Computed values

Compound  Symmetry  System  Method  Remark  Result  lab value
Y5AgS4  C2/m  -  r²SCAN  -  ε_1 at 633 nm -6.9; ε_2 at 633 nm 10  -
Al4Ga2PtLa  P4/mmm  -  r²SCAN  -  incompressibility 101 GPa  -
GaPdLaCa  F-43m  -  r²SCAN  -  wavelength of the dip in reflectivity 660 nm; reflectivity at the dip wavelength 42 %  -
RbCsBr2I4  R-3m  -  DD-r²SCANH  -  calculated band gap E_g 3.3 eV  -
MgGd2Na2Si4O12F2  P21/c  -  r²SCAN  -  5d orbital population per Gd atom (occupied states) 1.1; DOS-weighted average of E − E_VBM over occupied Gd 5d states -2.87 eV; 4f orbital population per Gd atom (occupied states) 7.1; DOS-weighted average of E − E_VBM over occupied Gd 4f states -1.91 eV; 3p orbital population per Si atom (occupied states) 0.9; DOS-weighted average of E − E_VBM over occupied Si 3p states -4.11 eV  -
Ca3Ga3Ge3O14  P321  (11-20) surface, ending in 2 O over 2 Ga  r²SCAN  -  workfunction 7.9 eV  -
LiN3  R-3m  -  HSEsol  -  minimum optical phonon frequency ω_min at the Γ point (imaginary modes negative) 111.7 cm-1  -
C3H6N4O  P21/c  -  HSE  -  calculated direct gap E_g^dir 6.26 eV; calculated band-gap energy (incl. SOC) 6.21 eV  -
Ga2CoTeO6  C2/c  -  HSE  -  calculated direct gap E_g^dir 4.13 eV; calculated band-gap energy (incl. SOC) 4.01 eV  -
Nb2Co2Ni  Immm  -  r²SCAN  -  average Nb Bader charge 1.08 e; average Co Bader charge -0.83 e; average Ni Bader charge -0.51 e  -
CdSb2O6  P-31m  T = 600 K  r²SCAN  -  intragrain lattice thermal conductivity along a for a grain size of 100 nm 4.3 W m⁻¹ K⁻¹; lattice thermal conductivity along the b axis within a single 100 nm grain 4.3 W m⁻¹ K⁻¹; c-axis lattice thermal conductivity of a single 100 nm grain 2.3 W m⁻¹ K⁻¹  -
Ca2TlCs3Br9  P-3m1  -  r²SCAN+rVV10  -  average Bader volume of Cs 42.5 Å^3; average Bader volume of Tl 22.9 Å^3; average Bader volume of Ca 13.2 Å^3; average Bader volume of Br 41.9 Å^3  -
Cd5Te4S  R3m  electron carriers  HSE06+SOC  -  thermoelectric power at 600 K and a carrier density of 1e+18 cm⁻³ -327 μV/K; thermoelectric power at 600 K and a carrier density of 1e+19 cm⁻³ -151 μV/K; thermoelectric power at 600 K and a carrier density of 1e+20 cm⁻³ -45 μV/K  -
Ba2AgSbO6  I4/m  -  r²SCAN  -  calculated direct gap E_g^dir 1.09 eV; calculated band-gap energy (incl. SOC) 0.97 eV  -
AsSeF  P21/m  -  rVV10  -  minimum optical phonon frequency ω_min at the Γ point (imaginary modes negative) 59.10 cm-1  -
Pu3NpCs3Te8  R-3m  Mössbauer hyperfine parameters of 237Np  r²SCAN+rVV10  -  Np IS vs. NpAl2 5 mm/s  -
RuCrNb6  I4/mmm  -  r²SCAN  -  L* (CIELAB colour) 82; a* (CIELAB colour) 1; b* value 2; C* 3  -
VHf2LiF11  C2/m  -  r²SCAN+U  -  5d orbital population per Hf atom (occupied states) 1.4; DOS-weighted average of E − E_VBM over occupied Hf 5d states -7.76 eV; 3d orbital population per V atom (occupied states) 3.4; DOS-weighted average of E − E_VBM over occupied V 3d states -0.66 eV; 2p orbital population per F atom (occupied states) 5.6; DOS-weighted average of E − E_VBM over occupied F 2p states -6.63 eV  -
(10-10) Al3CuIr2Hf3 surface  P-62m  12.4 Å slab  DFT-LDA  -  workfunction 4.0 eV  -
In7Ni2Ca3  Cmmm  -  r²SCAN  -  Fermi-level density of states 0.43 per eV per atom  -
Ga2NiLa  Cmmm  -  r²SCAN  metallic, and in good metals electrons carry most of the heat  B/G 1.86; compressional wave velocity 4.69 km s⁻¹; shear wave velocity 2.62 km s⁻¹; mean acoustic wave velocity 2.92 km s⁻¹; Debye temperature θ_D 322 K; κ_L,min 0.76 W m⁻¹ K⁻¹  Ga2NiLa (Cmcm): Debye temperature = 294 K (polycrystal, calorimetric, C/T = γ + βT² fit just above Tc)
Al5Ag2Ni  R3m  -  HISS  -  D(E) averaged from about 0.4 eV below to about 0.4 eV above E_F 0.284 states/eV per atom  -
Ag2GaAlS4  I-4  Ga on Al's site, in the growth that favours it most  r²SCAN with HSE06 band edges  -  defect formation energy of the 0 charge state for E_F at the valence band edge 0.01 eV  -
Np3Li2NaSe6  C2/m  -  r²SCAN  -  net magnetization 0.3 μB/atom  -
MgYB4  P6/mmm  1/1 superlattice  GGA-PBEsol  -  volume 11 Å³/atom  -
Ag7Se4O12  P1  -  r²SCAN  -  incompressibility 46 GPa  -
Ru4CrTa3  Im-3m  lattice parameters set to V3CrRu4 values  GGA-PBEsol  -  minimum optical phonon frequency ω_min at the Γ point (imaginary modes negative) 28.04 cm-1  -
AuYBa  P4/nmm  -  r²SCAN  -  unscreened Drude ħω_p 2.90 eV; lowest unscreened intraband plasma energy over electric-field directions 2.79 eV; lowest plasmon excitation energy 5.81 eV; plasmonic FOM (−Re ε/Im ε) at 633 nm 0.29; α_s (opaque sample) 48 %; light transmittance τ_v of a 10 nm layer 37 %  -
Fe2Ni3Pt  C2/m  -  r²SCAN  -  net magnetization 1.4 μB/atom  -
Cr3Sr5O12F  P21  -  r²SCAN+U  -  average phonon frequency of the Sr atoms 131 cm-1; average phonon frequency of the Cr atoms 393 cm-1; average phonon frequency of the O atoms 403 cm-1; average phonon frequency of the F atoms 217 cm-1  -
ZnLaB5O10  P21/c  -  HSE  -  calculated direct gap E_g^dir 7.22 eV; calculated band-gap energy (incl. SOC) 7.13 eV  -
PrTeCl  P4/nmm  T = 600 K  r²SCAN+rVV10  -  lattice thermal conductivity 2.2 W m⁻¹ K⁻¹; κ_L (isotopically pure) 2.2 W m⁻¹ K⁻¹; κ_ph with boundary scattering for 100 nm grains 1.9 W m⁻¹ K⁻¹; thermal diffusivity due to phonons 1.5 mm²/s; ρc_v 1.49 MJ/(m³ K); heat-capacity-weighted anharmonic linewidth-to-frequency ratio in percent 3.7  -